Electron affinity
- scandium (Sc): 0.18 eV
- titanium (Ti): 0.076 eV
- vanadium (V): 0.53 eV
- chromium (Cr): 0.68 eV
- manganese (Mn): no stable anion
- iron (Fe): 0.15 eV
- cobalt (Co): 0.66 eV
- nickel (Ni): 1.16 eV
- copper (Cu): 1.24 eV
- zinc (Zn): no stable anion